First-principles data

Task: estimate the r2SCAN result for Sr3SbO6 in R-3.
Answer: V/N 16.6 Å³/atom

Q: What does N12 give for Mg4ZnSe5 in R-3m?
A: The V/N is 19.6 Å³/atom.

Q: What does r2SCAN give for In2Pd3Nb in No. 123?
A: The V/N is 17.0 Å³/atom.

Task: estimate the r2SCAN+rVV10 result for CmPSe4 in No. 2.
Answer: V/N 27.5 Å³/atom

Q: What does r2SCAN give for W7Ti2CsSi18N36 in No. 187?
A: The V/N is 13.3 Å³/atom.

Q: What does PBEsol give for monoclinic BiSrO3 (+3% biaxial strain in the (010) plane)?
A: The V/N is 15.9 Å³/atom.
Measurements on unstrained BiSrO3 (P21/c) find a volume of 15.38 Å³/atom (diffraction).

Task: estimate the r2SCAN+D3(BJ)-ATM result for CuYNa2I5Br in No. 1.
Answer: V/N 35.6 Å³/atom

Task: estimate the vdW-DF2 result for Cd3ZnTe4 in No. 38.
Answer: V/N 37.6 Å³/atom

Q: What does r2SCAN+D3(BJ) give for CdTe in No. 62?
A: The V/N is 33.4 Å³/atom.
As measured, CdTe (F-43m) has a volume of 34.01 Å³/atom (diffraction).

Task: estimate the r2SCAN+rVV10 result for AgHF5 in No. 2.
Answer: V/N 11.9 Å³/atom

Task: estimate the MACE-MPA-0 (machine-learned potential) result for VRu3O8 in C2/m (at 5 GPa) (remark: doubtful: it relaxed to a cell whose proportions differ from the given one's by over 8%).
Answer: V/N 10.6 Å³/atom

Q: What does r2SCAN give for BiSbTe2Se in R3m?
A: The V/N is 33.4 Å³/atom.

Task: estimate the r2SCAN+rVV10 result for orthorhombic benzene (C6H6) (+2.25% biaxial strain in the (010) plane).
Answer: V/N 9.4 Å³/atom
Experiment gives unstrained C6H6 (Pbca) a volume of 10.30 Å³/atom (150 K, diffraction).

Q: What does PET-OMat-S (machine-learned potential) give for TaC in No. 194?
A: The V/N is 13.2 Å³/atom.
As measured, TaC (Fm-3m) has a volume of 11.04 Å³/atom (diffraction).

Q: What does r2SCAN+rVV10 give for LiTlTiTe3 in P21/m?
A: The V/N is 28.0 Å³/atom.

Task: estimate the r2SCAN+rVV10 result for SnNpCl6 in No. 148.
Answer: V/N 28.9 Å³/atom

Task: estimate the r2SCAN result for SnCoY4 in No. 15.
Answer: V/N 27.3 Å³/atom

Task: estimate the PET-OMat-S (machine-learned potential) result for InCuGeS4 in No. 82.
Answer: V/N 23.0 Å³/atom

Task: estimate the WC result for SiSe2 in No. 122 (+3.6% biaxial strain in the (001) plane).
Answer: V/N 26.1 Å³/atom
As measured, unstrained SiSe2 (Ibam) has a volume of 28.25 Å³/atom (diffraction).

Q: What does PBEsol give for Ta5Si3N in P63/mcm?
A: The V/N is 14.2 Å³/atom.

Q: What does r2SCAN give for AlCr5 in No. 123 (remark: doubtful)?
A: The V/N is 13.2 Å³/atom.

Task: estimate the r2SCAN result for Sr2Pd3O8 in C2/m.
Answer: V/N 13.8 Å³/atom

Task: estimate the r2SCAN result for PtPdLa2 in No. 38.
Answer: V/N 25.4 Å³/atom

Task: estimate the r2SCAN result for CoIr2Zn in Fm-3m.
Answer: V/N 13.4 Å³/atom